First-principles data

LuFClI (R3m), on the lattice of LaFClI by SevenNet-l3i5+D3(BJ) (machine-learned potential) → frequency of the lowest Γ-point optical mode (negative values denote imaginary frequencies) -27.25 cm^-1
HfZr2Se3S3 (P1, #1) by MACE-MPA-0+D3(BJ) (machine-learned potential) → frequency of the lowest Γ-point optical mode (negative values denote imaginary frequencies) 55.62 cm^-1
SrMgS2O8 (R-3, #148), biaxially strained by +3% in the (0001) plane by MACE-MPA-0 (machine-learned potential) → frequency of the lowest Γ-point optical mode (negative values denote imaginary frequencies) -36.05 cm^-1
EuMn2Sb2 (P-3m1, #164) by DFT-PBEsol (remark: not the ground state) → frequency of the lowest Γ-point optical mode (negative values denote imaginary frequencies) 62.42 cm^-1
Ag2ZnSnTe4 (I-4, #82), biaxially strained by +2.25% in the (001) plane by DFT-PBEsol → frequency of the lowest Γ-point optical mode (negative values denote imaginary frequencies) 29.95 cm^-1
Sn3SeS (Cmcm) by DFT-r2SCAN → frequency of the lowest Γ-point optical mode (negative values denote imaginary frequencies) -98.23 cm^-1
Mg2LaTaSe6 (R-3, #148) by GAM → frequency of the lowest Γ-point optical mode (negative values denote imaginary frequencies) -86.36 cm^-1
rhombohedral Al4C3 (R-3m, #166), +1.2% strain applied along the [11-20] axis by DFT-PBEsol → frequency of the lowest Γ-point optical mode (negative values denote imaginary frequencies) 167.2 cm^-1, isotropic average of the lattice thermal conductivity tensor at 300 K 23.52 W/(m K), lattice thermal conductivity κ⊥ (normal to c) at 300 K 24.00 W/(m K), c-axis lattice thermal conductivity at 300 K 22.56 W/(m K), mean κ_lat of the monoisotopic crystal at T = 300 K 23.56 W/(m K)
MoPt3 (R-3m, #166) by DFT-r2SCAN → frequency of the lowest Γ-point optical mode (negative values denote imaginary frequencies) 49.28 cm^-1
Pt3C (P6322, #182) by DFT-PBEsol → frequency of the lowest Γ-point optical mode (negative values denote imaginary frequencies) 63.26 cm^-1, R at 589 nm 49.44 %, absorption index k at 193 nm 2.003
SrGeTa2O8 (C2/m, #12) by DFT-r2SCAN → frequency of the lowest Γ-point optical mode (negative values denote imaginary frequencies) 60.47 cm^-1, orientationally averaged electronic relative permittivity εr,∞ 3.244, orientationally averaged refractive index in the long-wavelength limit 1.801
In2Sc3N5 (C2/m) by DFT-PBEsol → frequency of the lowest Γ-point optical mode (negative values denote imaginary frequencies) 128.7 cm^-1, orientationally averaged electronic relative permittivity εr,∞ 9.574, orientationally averaged refractive index in the long-wavelength limit 3.094
V4GaSnC2 (P-6m2, #187) by DFT-HSE06 → frequency of the lowest Γ-point optical mode (negative values denote imaginary frequencies) 89.51 cm^-1
ordered Sn0.5Si0.5O2 (I-4, #82), biaxially strained by +3% in the (001) plane by DFT-PBEsol → frequency of the lowest Γ-point optical mode (negative values denote imaginary frequencies) 116.2 cm^-1
Pt2CuAl (P4/mmm, #123) by DFT-HSE06 → frequency of the lowest Γ-point optical mode (negative values denote imaginary frequencies) 103.3 cm^-1
AlB2-type VB2 (P6/mmm) by PET-MAD-S 1.6 (machine-learned potential) → frequency of the lowest Γ-point optical mode (negative values denote imaginary frequencies) 461.6 cm^-1
ScRuNiIn (F-43m, #216) by BLYP → frequency of the lowest Γ-point optical mode (negative values denote imaginary frequencies) 138.1 cm^-1
Ca2Ge (Fm-3m) by DFT-PBEsol → frequency of the lowest Γ-point optical mode (negative values denote imaginary frequencies) 159.5 cm^-1, isotropic average of the lattice thermal conductivity tensor at 300 K 5.369 W/(m K), mean κ_lat of the monoisotopic crystal at T = 300 K 5.535 W/(m K)
chalcopyrite CuGaTe2, +3% strain applied along the [100] axis by PET-OMat-S (machine-learned potential) → frequency of the lowest Γ-point optical mode (negative values denote imaginary frequencies) 52.34 cm^-1
Ga2Al4AsBi5 (P3m1, #156) by DFT-PBEsol → frequency of the lowest Γ-point optical mode (negative values denote imaginary frequencies) 15.84 cm^-1
SrOBr (C2/m, #12), lattice fixed to that of CaOBr by HSE06+D3 → frequency of the lowest Γ-point optical mode (negative values denote imaginary frequencies) 62.83 cm^-1
Mg3P2 (P-3m1, #164) by DFT (LDA) → frequency of the lowest Γ-point optical mode (negative values denote imaginary frequencies) 169.3 cm^-1
zinc blende BeSe (F-43m, #216), biaxially strained by +2.4% in the (111) plane by CAM-B3LYP → frequency of the lowest Γ-point optical mode (negative values denote imaginary frequencies) 468.2 cm^-1
ordered BCl1.5I1.5 (Pm, #6), external pressure of 3 GPa by rVV10 → frequency of the lowest Γ-point optical mode (negative values denote imaginary frequencies) 38.68 cm^-1
NaGaH4 (F-43m, #216) by DFT-HSE06 → frequency of the lowest Γ-point optical mode (negative values denote imaginary frequencies) -397.6 cm^-1
Ca2SiTe4 (I-42m) by DFT-PBEsol → frequency of the lowest Γ-point optical mode (negative values denote imaginary frequencies) 20.71 cm^-1, orientationally averaged electronic relative permittivity εr,∞ 5.703, orientationally averaged refractive index in the long-wavelength limit 2.388
PdAu3Zn4 (P4/mmm) by DFT-PBEsol → frequency of the lowest Γ-point optical mode (negative values denote imaginary frequencies) 47.30 cm^-1
Sc3Y2GaN6 (P-6m2) by PET-MAD-S 1.6+D3(BJ) (machine-learned potential) → frequency of the lowest Γ-point optical mode (negative values denote imaginary frequencies) 110.4 cm^-1
GeS2 (P41212, #92) by DFT-r2SCAN → frequency of the lowest Γ-point optical mode (negative values denote imaginary frequencies) 47.75 cm^-1
alpha-Ga2O3 (R-3c, #167), under biaxial strain of -3.6% in the (10-10) plane, other dimensions fixed by DFT-r2SCAN → frequency of the lowest Γ-point optical mode (negative values denote imaginary frequencies) 179.2 cm^-1, orientationally averaged electronic relative permittivity εr,∞ 3.838, orientationally averaged refractive index in the long-wavelength limit 1.959; vs measured: Ga2O3 (R-3c): refractive index = 2.01 (film, 269 nm, at 633 nm, spectroscopic ellipsometry); unstrained Ga2O3 (α, corundum, R-3c): electronic permittivity = 3.69
Ca2La4Sn2ON (I4/mmm) by DFT-PBEsol → frequency of the lowest Γ-point optical mode (negative values denote imaginary frequencies) 57.38 cm^-1
MoAlGe (P3212) by MACE-MPA-0 (machine-learned potential) → frequency of the lowest Γ-point optical mode (negative values denote imaginary frequencies) 113.5 cm^-1